Calculated properties

Al3AsTe3 in Cm | r²SCAN and r²SCAN+rVV10 | static k value: 10.0
trigonal lithium neodymium copper phosphide LiNdCu$_{2}$P$_{2}$ in P-3m1 | r2SCAN meta-GGA (remark: 4f moments left out) | magnetic moment per atom: 0.00 μB/atom
C14 ScFe$_{2}$ in P6$_{3}$/mmc | r2SCAN meta-GGA | average volume per atom: 14.6 Å³ per atom [measured: ScFe2 (Fd-3m): volume 14.53 Å³/atom (diffraction)]
NaCl-type BaPo | HSE06+D3 | magnetic moment per atom: 0.00 μB/atom
monoclinic hafnium titanium molybdenum silicide HfTiMo$_{2}$Si$_{4}$ in Pm | DFT (PBEsol) | θ$_{D}$^el: 496.7 K
Zn0.5625Cd0.4375Se/Hg0.1875Zn0.25Cd0.3125Mg0.25Se on Zn0.625Cd0.375Se(001) | HSE06 + SOC | electron barrier from Zn$_{0.5625}$Cd$_{0.4375}$Se into Hg$_{0.1875}$Zn$_{0.25}$Cd$_{0.3125}$Mg$_{0.25}$Se: -0.194 eV | hole barrier from Zn$_{0.5625}$Cd$_{0.4375}$Se into Hg$_{0.1875}$Zn$_{0.25}$Cd$_{0.3125}$Mg$_{0.25}$Se: 0.0124 eV | calculated E$_{g}$(Zn$_{0.5625}$Cd$_{0.4375}$Se): 1.80 eV | calculated E$_{g}$(Hg$_{0.1875}$Zn$_{0.25}$Cd$_{0.3125}$Mg$_{0.25}$Se): 1.62 eV
monoclinic copper gold silicide Cu$_{6}$AuSi$_{2}$ in C2/m | r2SCAN meta-GGA | stiffness matrix element C$_{46}$: 14.4 GPa
TeSeO4 in Ima2, Mn on Se's site | the study of a defect (r²SCAN, against HSE06's band edges) | defect formation energy E$_{f}$ (E$_{F}$ at midgap, most favorable chemical potentials): 1.95 eV | mid-gap defect formation energy minimised over sites and allowed chemical potentials: 1.95 eV
wurtzite ZnTe, Zn$_{i}$ center | r²SCAN+rVV10 with HSE06 band edges | (2+/+) charge transition level above the VBM: 0.59 eV | (2+/+) charge transition level below the CBM: 1.75 eV | (+/0) charge transition level above the VBM: 1.01 eV | (+/0) charge transition level below the CBM: 1.34 eV
monoclinic C11H17CoNO7S2 in C2/c | r²SCAN+rVV10 | nitrogen 2p occupation number per atom: 3.3 | occupied N 2p band center relative to the valence band maximum: -5.81 eV | hydrogen 1s occupation number per atom: 0.6 | occupied H 1s band center relative to the valence band maximum: -6.82 eV | cobalt 3d occupation number per atom: 7.2 | occupied Co 3d band center relative to the valence band maximum: -1.86 eV
orthorhombic niobium palladium selenide Nb$_{2}$Pd$_{3}$Se$_{8}$ in Pbam | r2SCAN meta-GGA | shear modulus G: 17.3 GPa | Young's modulus (Y): 42.2 GPa | Poisson ratio (ν): 0.22 | ρ: 6.19 g/cm³ | K: 21.8 GPa | universal anisotropic index: 2.2
tetragonal Ti-Co-Au compound TiCo$_{2}$Au in P4/mmm | r2SCAN meta-GGA | optical reflectivity R at 450 nm: 66 % | optical reflectivity R at 550 nm: 66 % | optical reflectivity R at 633 nm: 66 % | optical reflectivity R at 650 nm: 66 %